We ran r2SCAN+U on monoclinic KFe3(CO3)4 (C2) and found that its net magnetic moment is 0.00 μB per atom. We ran r2SCAN with HSE06 band edges on an Y monovacancy in tetragonal YCuOSe (P4/nmm) (at the allowed chemical potentials that minimize its formation energy) (remark: further charges may be stable) and found that its formation energy with Fermi level in mid gap is 1.55 eV. When B3 ZnO (uniaxial strain ε = +2.4% along [001]) is calculated with r2SCAN, the volume is 11.8 Å³ per atom. Experiment gives unstrained ZnO (P63mc) a volume of 11.90 Å³/atom (293 K, diffraction). When HgMn3O7 (R-3) is calculated with r2SCAN+U, the energy above hull is 24 meV/atom, the density is 5.90 g/cm³ and the formation energy with spin-orbit coupling is -1.566 eV/atom. We ran r2SCAN+rVV10 on monoclinic Zn(HSeO3)2·2H2O (P2_1/c) and found that its hole mass (along c) is 5.8 m_e, its hole mass (normal to the bc plane) is 11 m_e and its hole mass (along b) is 13 m_e. We ran r2SCAN on orthorhombic Nd2AuP3 (neodymium gold phosphide) (Pnma) and found that its plasma frequency is 1.37 eV, its rms Fermi velocity is 4.36 ×10⁵ m/s, its resistivity times mean free path is 118 ×10⁻¹⁶ Ω m², its lowest plasma frequency is 0.87 eV, its highest plasma frequency is 1.93 eV and its resistivity times mean free path along best axis is 66.0 ×10⁻¹⁶ Ω m². When orthorhombic CaSc2O4 (calcium scandium oxide) (Cmcm) is calculated with r2SCAN, the field gradient Vzz (Ca) is 3.24 ×10²¹ V/m², the field gradient's asymmetry (Ca) is 0.13, the quadrupole coupling size (Ca) is 3.20 MHz, the highest NQR line (Ca) is 0.684 MHz, the field gradient Vzz (Sc) is -3.06 ×10²¹ V/m² and the field gradient's asymmetry (Sc) is 0.65. We ran PBEsol on a neutral Si-on-Cu antisite in Ba3Cu2Si4 (C2/m) (27-atom cell) and found that its density of states within about 0.4 eV of the Fermi level is 0.534 states/eV per atom. When the (10-10) facet of hexagonal YPd2Al intermetallic (P6_3/mmc) (terminated by half a layer of Al, with YPd2 beneath) is calculated with r2SCAN, the surface energy is 1.56 J/m². When Ca4YPt5 (P4/mmm) is calculated with r2SCAN, the formation energy is -1.02 eV per atom. We ran r2SCAN+U+rVV10 on cubic Cs2KCrBr6 (cesium potassium chromium bromide) (Fm-3m) and found that its mean Bader basin volume (Cs) is 40.7 Å³, its mean Bader basin volume (K) is 19.2 Å³, its mean Bader basin volume (Cr) is 10.0 Å³ and its mean Bader basin volume (Br) is 39.0 Å³. We ran r2SCAN+rVV10 with HSE06 band edges on a film of Cu(001) on Zr-terminated SrZrO3(010) and found that its electron barrier is 1.81 eV.